GGA-PBEsol predicts that beta-O7Si2Y2 (C2/m) (under biaxial strain of +0.75% in the (100) plane) has a volume of 13 Å³ per atom. Experimentally, unstrained O7Si2Y2 (C2/m) has a volume of 12.92 Å³/atom (280 K, diffraction).

r²SCAN predicts that P14Sr3 (P2_1/c) has a volume of 24 Å³ per atom.

LDA predicts that CO2 (R-3m) has a volume of 12 Å³ per atom. Measurements on CO2 (Pa-3) find a volume of 14.82 Å³/atom (150 K, diffraction).

CAM-B3LYP predicts that As3B7P2Sb2 (R3m) (under biaxial strain of +1.2% in the (11-20) plane) has a volume of 15 Å³ per atom.

r²SCAN predicts that Sc4Zn (C2/m) has a volume of 23 Å³ per atom.

optB88-vdW gives MgZnO2 (P4/nmm) (2 + 2 superlattice) a volume of 10 Å³ per atom.

LDA gives MgLi4P2 (Cmmm) a volume of 16 Å³ per atom.

r²SCAN predicts that K3VO4·7H2O (P21) has a volume of 10 Å³ per atom.

r2SCAN+rVV10 predicts that CsCu2NbS4 (P222_1) has a volume of 27 Å³ per atom.

r2SCAN+rVV10 gives ordered Rb0.375K0.5Na0.125Br (R-3m) a volume of 36 Å³ per atom.

r²SCAN predicts that Ba2Ca5Sr5 (C2/m) has a volume of 52 Å³ per atom.

vdW-DF3-opt1 predicts that O3PbTa (Pm-3m) has a volume of 13 Å³ per atom.

r2SCAN+rVV10 predicts that C7H8BrNO (P-1) has a volume of 10 Å³ per atom.

HSE12s gives Nb3MoRu2 (P4/mmm) a volume of 16 Å³ per atom.

PET-OMat-S (machine-learned potential) predicts that Mn4Ni5 (I4/mmm) (remark: not the ground state) has a volume of 11 Å³ per atom.

LDA gives CeNiGe3 (I4mm) a volume of 17 Å³ per atom.